DFT results

| formula | space group | system | measured | functional | remark | result |
|---|---|---|---|---|---|---|
| BeGa4S7 | Imm2 | (141) surface | - | r2SCAN | - | surface energy γ 0.56 J/m² |
| ZrTi2Te6 | P-31m | - | - | r2SCAN+rVV10 | - | ΔEf -0.89 eV atom⁻¹ |
| RbKPtSe2 | Imm2 | - | - | HSE06 | - | calculated band gap Eg 2.05 eV |
| B2PAs | Pmc2_1 | - | - | PET-OMat-S (machine-learned potential) | - | mean atomic volume 12.8 Å³ per atom |
| Ca2V2O7 | P-1 | -1% biaxial strain in the (001) plane | - | PBEsol | - | lowest ω_opt(Γ) (< 0 if imaginary) 60.53 cm-1; mean electronic dielectric constant ε∞ 4.105; zero-frequency electronic refractive index (directional average) 2.026 |
| stannite Cu2ZnGeSe4 | I-42m | +1.8% shear strain between [001] and [100] | unstrained Cu2ZnGeSe4 (I-4): band gap 1.38 eV (powder, diffuse reflectance) | HSE06 | - | calculated Eg^dir 0.899 eV; E(ε) − E(0) 0.907 meV/atom; σ_shear 0.730 GPa |
| Nb2VS9 | P2_1/m | double counting: fixed, bands: pbesol, kelvin: 600 | - | PBEsol+DMFT at 600 K with a fixed double counting, paramagnetic | - | Eg (DMFT, paramagnetic) 0.2 eV; largest long-lived local moment along one axis in paramagnetic DMFT 1.25 Bohr magnetons; largest single-axis instantaneous local moment from dynamical mean-field theory 1.97 Bohr magnetons |
| Sr2ZnSbP | Cmc2_1 | mobile holes (h⁺) | - | r2SCAN + spin-orbit coupling | The undoped crystal's own electrons and holes change the coefficient by 10 μV/K or more up to 10¹⁸ per cm³ at 600 K and up to 10¹⁹ at 900 K, and the second set's often at heavier doping and lower temperature too. Those values hang on the gap, and on giving electrons and holes the same relaxation time. r2SCAN usually makes a gap too narrow. HSE06 gives these bands a gap of 0.62 eV | Seebeck coefficient at 600 K and a carrier concentration of 1e+18 cm⁻³ 250 uV/K; Seebeck coefficient at 600 K and a carrier concentration of 1e+19 cm⁻³ 245 uV/K; Seebeck coefficient at 600 K and a carrier concentration of 1e+20 cm⁻³ 96 uV/K |
| AuSn(0001) on a Sb2AsS2(20-1) substrate | - | - | - | r2SCAN+rVV10 | - | shortest distance across the interface 2.55 angstrom; interfacial dipole energy -0.0563 eV |
| Ca2ScAlS5 | Cmc2_1 | - | - | r2SCAN | - | ΔEf -2.04 eV atom⁻¹ |
| BiSb3In4O12 | Pm | - | - | r2SCAN | doubtful | hole effective mass mh* harmonically averaged over directions 2.359 mₑ |
| Y2MnNiO6 | C2/m | - | Y2MnNiO6 (P21/c): ordered moment 3.12 μB (for Mn, 10 K, neutron powder diffraction) | GAM | - | largest local spin magnetic moment μ_spin 3.151 Bohr magnetons |